Calculated properties

As measured, unstrained AlCNb2 (MAX phase, P63/mmc) has a Sommerfeld coefficient of 6 mJ/(mol K²) (low-temperature heat capacity). PBEsol+DMFT predicts that AlCNb2 MAX phase (+3.6% uniaxial strain along [11-20]) has an electronic specific heat coefficient of 4.428 mJ/(mol K²).

r2SCAN meta-GGA gives Ca2P3Pd2Pt2 (space group No. 119) an energy above the convex hull of 0.0 meV/atom, an atomization energy per atom of 4.83 eV atom⁻¹, a N(E_F) of 0.34 per eV per atom, a Sommerfeld constant without mass enhancement of 7.20 mJ/(mol K²), a D_calc of 8.02 g/cc and an E_form (SOC) of -1.047 eV atom⁻¹.

r²SCAN+rVV10 predicts that amorphous Si15Ge5Te45Se35 (remark: a learned potential made the glass; the alloy has partly unmixed) has a vibrational entropy at 300 K of 5.17 k_B per atom and a vibrational zero-point energy of 27.9 meV/atom.

PBEsol+DMFT predicts that Zr4RhFe (space group I422) has an electronic specific heat coefficient of 16.164 mJ/(mol K²).

r2SCAN meta-GGA predicts that Sc3Cu2 (space group P4/mbm) has an energy above the convex hull of 68 meV/atom, an atomization energy per atom of 4.14 eV atom⁻¹, a N(E_F) of 0.98 per eV per atom, a Sommerfeld constant without mass enhancement of 11.60 mJ/(mol K²) and a D_calc of 4.59 g/cc.

r2SCAN meta-GGA gives CaGaN (space group No. 129) an entropy at 298.15 K of 76.71 J/(mol K).

PBEsol+DMFT predicts that Mo3Au5 (space group Cmmm) has an electronic specific heat coefficient of 25.032 mJ/(mol K²).

r²SCAN+rVV10 predicts that amorphous As38Ge32Te30 (remark: a learned potential made the glass) has a vibrational entropy at 300 K of 4.94 k_B per atom and a vibrational zero-point energy of 25.4 meV/atom.

PBEsol+DMFT predicts that NiGa3 (space group P42/mnm) has an electronic specific heat coefficient of 4.604 mJ/(mol K²).

r2SCAN meta-GGA predicts that As4Cu3La2Pd (space group No. 115) has an energy above the convex hull of 35 meV/atom, an atomization energy per atom of 4.33 eV atom⁻¹, a N(E_F) of 0.28 per eV per atom, a Sommerfeld constant without mass enhancement of 6.6 mJ/(mol K²) and a D_calc of 7.77 g/cc.

PBEsol+DMFT predicts that Ni8Li3Cu (space group P-3m1) has an electronic specific heat coefficient of 128.0 mJ/(mol K²).

r2SCAN meta-GGA predicts that Ba2HN (space group No. 166) has an isochoric heat capacity C_V at T = 50 K of 35.2 J/(mol K), an isochoric heat capacity C_V at T = 100 K of 56.0 J/(mol K), an isochoric heat capacity C_V at T = 200 K of 75.2 J/(mol K), an isochoric heat capacity C_V at T = 298 K of 85.2 J/(mol K), an isochoric heat capacity C_V at T = 600 K of 95.2 J/(mol K) and an isochoric heat capacity C_V at T = 1000 K of 98.0 J/(mol K).

r2SCAN meta-GGA gives Ga4Mg5Sn (space group No. 123) an energy above the convex hull of 84 meV/atom, an atomization energy per atom of 2.43 eV atom⁻¹, a N(E_F) of 0.34 per eV per atom, a Sommerfeld constant without mass enhancement of 8.1 mJ/(mol K²), a D_calc of 4.41 g/cc and an E_form (SOC) of -0.108 eV atom⁻¹.

r2SCAN meta-GGA gives Mo4Nb3Ta2 (space group No. 164) an energy above the convex hull of 0.0 meV/atom, an atomization energy per atom of 6.57 eV atom⁻¹, a N(E_F) of 0.63 per eV per atom, a Sommerfeld constant without mass enhancement of 13.32 mJ/(mol K²), a D_calc of 11.26 g/cc and an E_form (SOC) of -0.158 eV atom⁻¹.

r2SCAN meta-GGA predicts that Cu2ScSe3 (space group No. 12) has an energy above the convex hull of 48 meV/atom, an atomization energy per atom of 4.12 eV atom⁻¹, a N(E_F) of 0.50 per eV per atom, a Sommerfeld constant without mass enhancement of 7.02 mJ/(mol K²) and a D_calc of 5.40 g/cc.

PBEsol+DMFT predicts that L11 PdPt has an electronic specific heat coefficient of 8.352 mJ/(mol K²).

r2SCAN meta-GGA predicts that GaMg4Zn3 (space group No. 166) has an energy above the convex hull of 75 meV/atom, an atomization energy per atom of 1.84 eV atom⁻¹, a N(E_F) of 0.32 per eV per atom, a Sommerfeld constant without mass enhancement of 6.00 mJ/(mol K²) and a D_calc of 4.26 g/cc.

r²SCAN+U gives delafossite CoO2Pt an equilibrium volume at 300 K of 10.36 Å3/atom, a crystal density (300 K) of 11.47 g/cc, a static bulk modulus of 254 GPa, a bulk modulus of elasticity at 0 K of 247 GPa, a bulk modulus of elasticity at 300 K of 244 GPa and a C_p(300 K) of 70.4 J/(mol K).

r2SCAN meta-GGA gives AgGa2Y (space group No. 63) an energy above the convex hull of 62 meV/atom, an atomization energy per atom of 3.69 eV atom⁻¹, a N(E_F) of 0.36 per eV per atom, a Sommerfeld constant without mass enhancement of 3.40 mJ/(mol K²) and a D_calc of 7.22 g/cc.

PBEsol+DMFT gives Ge2Si2TiW (space group No. 22) an electronic specific heat coefficient of 4.620 mJ/(mol K²).

r²SCAN+rVV10, harmonic, at constant volume gives CdHg2SeTe2 (space group No. 36) a harmonic phonon specific heat C_ph at 298 K using the r2SCAN functional of 146.4 J/(mol K).

r2SCAN meta-GGA gives Rh13Pt3 (space group Amm2) an energy above the convex hull of 3 meV/atom, an atomization energy per atom of 5.50 eV atom⁻¹, a N(E_F) of 1.32 per eV per atom, a Sommerfeld constant without mass enhancement of 49.8 mJ/(mol K²), a D_calc of 14.25 g/cc and an E_form (SOC) of -0.018 eV atom⁻¹.

PBEsol+DMFT predicts that Fe2GePdPtSi (space group No. 99) has an electronic specific heat coefficient of 158.94 mJ/(mol K²).

Experiment gives NV (Fm-3m) a heat capacity of 38 J/(mol K) (298.16 K, low-temperature calorimetry). r²SCAN, harmonic, at constant volume gives WC-type NV (space group No. 187) a harmonic phonon specific heat C_ph at 298 K using the r2SCAN functional of 32.4 J/(mol K).